{"compound": "Cs7KPb7SnO12", "space_group": "R3", "system": "temperature: 300", "method": "Boltzmann equation in PET-MAD, on a structure that the potential relaxed and DFT didn't", "mean lattice thermal conductivity at 300 K by the Boltzmann equation in a learned potential [W/(m K)]": 0.72, "lattice thermal conductivity in its best direction at 300 K by the Boltzmann equation in a learned potential [W/(m K)]": 0.73, "lattice thermal conductivity in its worst direction at 300 K by the Boltzmann equation in a learned potential [W/(m K)]": 0.69, "ratio of the best direction's lattice thermal conductivity to the worst's at 300 K by the Boltzmann equation in a learned potential": 1.06, "mean lattice thermal conductivity with one isotope of each element at 300 K by the Boltzmann equation in a learned potential [W/(m K)]": 0.72, "mean width of the phonons, as a share of their frequency, at 300 K by the Boltzmann equation in a learned potential [%]": 7.16}
{"compound": "AlTaO4", "space_group": "I41md", "system": "temperature: 300", "method": "Boltzmann equation in PET-MAD, on a structure that the potential relaxed and DFT didn't", "mean lattice thermal conductivity at 300 K by the Boltzmann equation in a learned potential [W/(m K)]": 12.18, "lattice thermal conductivity in its best direction at 300 K by the Boltzmann equation in a learned potential [W/(m K)]": 14.53, "lattice thermal conductivity in its worst direction at 300 K by the Boltzmann equation in a learned potential [W/(m K)]": 11.00, "ratio of the best direction's lattice thermal conductivity to the worst's at 300 K by the Boltzmann equation in a learned potential": 1.32, "mean lattice thermal conductivity with one isotope of each element at 300 K by the Boltzmann equation in a learned potential [W/(m K)]": 12.18, "mean width of the phonons, as a share of their frequency, at 300 K by the Boltzmann equation in a learned potential [%]": 1.78, "experiment": "AlTaO4 (C2/m): thermal conductivity 3.9 W/(m K) (polycrystal, 94.5% dense, 298 K, laser flash with DSC heat capacity)"}
{"compound": "ZnGa2O4", "space_group": "Fd-3m", "system": "temperature: 300", "method": "Boltzmann equation in PET-MAD, on a structure that the potential relaxed and DFT didn't", "mean lattice thermal conductivity at 300 K by the Boltzmann equation in a learned potential [W/(m K)]": 21.17, "lattice thermal conductivity in its best direction at 300 K by the Boltzmann equation in a learned potential [W/(m K)]": 21.17, "lattice thermal conductivity in its worst direction at 300 K by the Boltzmann equation in a learned potential [W/(m K)]": 21.17, "ratio of the best direction's lattice thermal conductivity to the worst's at 300 K by the Boltzmann equation in a learned potential": 1.00, "mean lattice thermal conductivity with one isotope of each element at 300 K by the Boltzmann equation in a learned potential [W/(m K)]": 21.53, "mean width of the phonons, as a share of their frequency, at 300 K by the Boltzmann equation in a learned potential [%]": 1.61, "experiment": "thermal conductivity 22.1 W/(m K) (single crystal, 295 K, laser flash diffusivity)"}
{"compound": "BaOs2O6", "space_group": "P-31m", "system": "temperature: 300", "method": "Boltzmann equation in PET-OMat, on a structure that the potential relaxed and DFT didn't", "mean lattice thermal conductivity at 300 K by the Boltzmann equation in a learned potential [W/(m K)]": 3.40, "lattice thermal conductivity in its best direction at 300 K by the Boltzmann equation in a learned potential [W/(m K)]": 4.20, "lattice thermal conductivity in its worst direction at 300 K by the Boltzmann equation in a learned potential [W/(m K)]": 1.80, "ratio of the best direction's lattice thermal conductivity to the worst's at 300 K by the Boltzmann equation in a learned potential": 2.33, "mean lattice thermal conductivity with one isotope of each element at 300 K by the Boltzmann equation in a learned potential [W/(m K)]": 3.41, "mean width of the phonons, as a share of their frequency, at 300 K by the Boltzmann equation in a learned potential [%]": 2.13}
{"compound": "K4Ga3AlO8", "space_group": "Pca21", "system": "temperature: 300", "method": "Boltzmann equation in PET-MAD, on a structure that the potential relaxed and DFT didn't", "mean lattice thermal conductivity at 300 K by the Boltzmann equation in a learned potential [W/(m K)]": 1.27, "mean lattice thermal conductivity with one isotope of each element at 300 K by the Boltzmann equation in a learned potential [W/(m K)]": 1.27, "mean width of the phonons, as a share of their frequency, at 300 K by the Boltzmann equation in a learned potential [%]": 5.22, "share of the heat-carrying phonons' scattering that is by four-phonon collisions at 300 K by the Boltzmann equation in a learned potential [%]": 15.6, "free path beyond which half of the heat is carried at 300 K by the Boltzmann equation in a learned potential [nm]": 8.5}
{"compound": "Cu2Ta4O11", "space_group": "C2/c", "system": "temperature: 300", "method": "Boltzmann equation in PET-OMat, on a structure that the potential relaxed and DFT didn't", "mean lattice thermal conductivity at 300 K by the Boltzmann equation in a learned potential [W/(m K)]": 2.56, "lattice thermal conductivity in its best direction at 300 K by the Boltzmann equation in a learned potential [W/(m K)]": 3.62, "lattice thermal conductivity in its worst direction at 300 K by the Boltzmann equation in a learned potential [W/(m K)]": 1.98, "ratio of the best direction's lattice thermal conductivity to the worst's at 300 K by the Boltzmann equation in a learned potential": 1.83, "mean lattice thermal conductivity with one isotope of each element at 300 K by the Boltzmann equation in a learned potential [W/(m K)]": 2.57, "mean width of the phonons, as a share of their frequency, at 300 K by the Boltzmann equation in a learned potential [%]": 3.03}